tetragonal MgTl$_2$SiSe$_4$ (I-42m, no. 121) was studied in HSE06 hybrid DFT, where its calculated band gap equals 1.22 eV.

Y12Ni5In (Immm) was studied in r2SCAN meta-GGA, where its states at the Fermi level equals 0.95 per eV per atom.

Sc4P2SbAsO16 (Immm) (-2.4% uniaxial strain along [010]) was studied in r2SCAN meta-GGA, where its lattice constant a equals 6.358 Å, its lattice constant b equals 6.517 Å, its lattice constant c equals 11.77 Å, its density equals 4.728 g/cm³, its mean distance to the nearest neighbour equals 1.807 Å and its shortest distance from Sb to its first shell of neighbours equals 1.891 Å.

Within r²SCAN+rVV10 and r²SCAN, RbMgPO4·6H2O (Pmn21) is found to have a strongest infrared line of 3185 cm-1, a strongest infrared line's intensity of 4082 km/mol, a total infrared intensity of 33788 km/mol and a highest polar longitudinal frequency of 3550 cm-1.

orthorhombic Ti$_4$CP$_2$ (Pbam, no. 55) was studied in r2SCAN meta-GGA, where its elastic constant (C11) equals 279 GPa, its elastic constant (C12) equals 117 GPa, its elastic constant (C13) equals 126 GPa, its elastic constant (C22) equals 269 GPa, its elastic constant (C23) equals 85.4 GPa and its elastic constant (C33) equals 232 GPa.

Within r²SCAN with spin–orbit coupling, electron transport in trigonal calcium magnesium nitride (P-3m1, no. 164) is found to have a Seebeck coefficient at 300 K (doping 1e+18 per cm³) of -325 μV/K, a Seebeck coefficient at 300 K (doping 1e+19 per cm³) of -154 μV/K, a Seebeck coefficient at 300 K (doping 1e+20 per cm³) of -114 μV/K and a Seebeck coefficient at 300 K (doping 1e+21 per cm³) of -47 μV/K.

amorphous Ge$_{38}$Si$_{25}$Te$_{29}$Se$_8$ (at.%) was studied in r2SCAN meta-GGA (remark: a learned potential made the glass), where its static dielectric constant equals 15.939.

Within r²SCAN+U, rhombohedral LiSr$_3$FeO$_6$ (R-3c, no. 167) is found to have a mean Bader charge (Li) of 0.90 e, a mean Bader charge (Sr) of 1.59 e, a mean Bader charge (Fe) of 1.96 e and a mean Bader charge (O) of -1.27 e.

Within MS-B86bl, tetragonal Mg$_2$NF (I4$_1$/amd, no. 141) is found to have a volume of 11.3 Å³/atom. Experimentally, it has a volume of 11.00 Å³/atom (diffraction).

A vacancy on the germanium sublattice (VGe) in cubic Mg$_6$GeO$_8$ (Fm-3m, no. 225) (growth conditions giving the lowest defect formation energy) was studied in r²SCAN with HSE06 band edges, where its formation energy with Fermi level at valence band top (charge -3) equals 14.74 eV and its formation energy with Fermi level at valence band top (charge -4) equals 19.27 eV.

trigonal Cs$_3$Cu$_2$SnBr$_9$ (P-3m1, no. 164) was studied in r²SCAN+rVV10, where its volume equals 30.1 Å³/atom.

Within r²SCAN+rVV10, HfTa2Se6 (C2/m) is found to have a density of 8.12 g/cm³, an energy above competing phases of 41 meV/atom, a cohesive energy of 5.50 eV/atom and a states at Fermi level of 0.51 per eV per atom.